Simulation summary

Cs₃GeF₇ (P4/mbm, tetragonal), mobile holes (h⁺) by r2SCAN + SOC → highest power factor over relaxation time (600 K) 41 ×10¹⁰ W/(m K² s), highest power factor over relaxation time (900 K) 41 ×10¹⁰ W/(m K² s)
TcCl3 (C2/m) by r2SCAN+rVV10 → rms displacement along one axis at 0 K (Tc) 0.036 Å, rms displacement along one axis at 0 K (Cl) 0.053 Å
4H-SrMnO3 (P63/mmc) by HSE06 → calculated band gap 3.51 eV [experiment: SrMnO3 (4H hexagonal perovskite, P63/mmc): band gap = 2.5 eV (film, UV-Vis transmission)]
SmAu3Al7 (R-3c) by r2SCAN → energy of formation -0.57 eV per atom
Ca3Au2Bi (P-3m1) by r2SCAN+rVV10 → energy of formation -0.86 eV per atom
PrPtPdGa (P6₃mc, hexagonal) by PET-OMat-S (machine-learned potential) → energy of formation -0.90 eV per atom
Y₂ScIrGa₃Ge₂ (Amm2, orthorhombic) by r2SCAN → bulk modulus 103 GPa
BaRhRuO6 (P312) by HSE06 → electronic permittivity 9.39, refractive index 3.06, birefringence 1.596, reflectance below the gap 0.258, electronic polarisability 23.5 Å³ per formula unit
NaMnAs (P4/nmm, tetragonal) by r2SCAN → net moment 0.00 μB per atom
Ga₅P₃Se₃ (Pmm2, orthorhombic) by LDA → mean electron mass 0.20 electron masses
CoPt₅Cu₄ (P4/mmm, tetragonal) by HSE06 → volume 13.7 Å³ per atom
CsRhF₄ (P1̄, triclinic) by r2SCAN → mean electron mass 17.00 electron masses